Simulation summary

ZnCdS (36.4% Zn) (space group F-43m, no. 216), random alloy by HSE06 => calculated Eg 2.43 eV
SrPbF6 (space group Fm-3m) by r2SCAN => mean atomic volume 22.4 Å^3/atom; vs experimental value: SrPbF6 (P42/mmc): volume = 15.20 Å³/atom (diffraction)
VNpBa2O6 (space group Fm-3m, no. 225) by r2SCAN shifted to the HSE06 gap => RI (long-wavelength limit) 2.44, optical permittivity ε_opt 5.95, direct absorption onset at α = 1 μm⁻¹ 2.02 eV, calculated offset of the absorption onset above the band gap 0.22 eV, direct absorption onset at α = 10 μm⁻¹ 2.09 eV
γ-indium(II) selenide (space group R3m, no. 160), Cu-for-Se substitution (site 1 of 2), 1 of 14 replaced by r2SCAN+rVV10 => calculated max. energy gap near EF 0.710 eV, calculated HOMO-LUMO gap 0.000 eV; vs experimental value: undoped InSe (γ, R3m): band gap = 1.25 eV (single crystal, 298 K, PL peak energy, exfoliated multilayer flake about 20 nm thick, photoluminescence)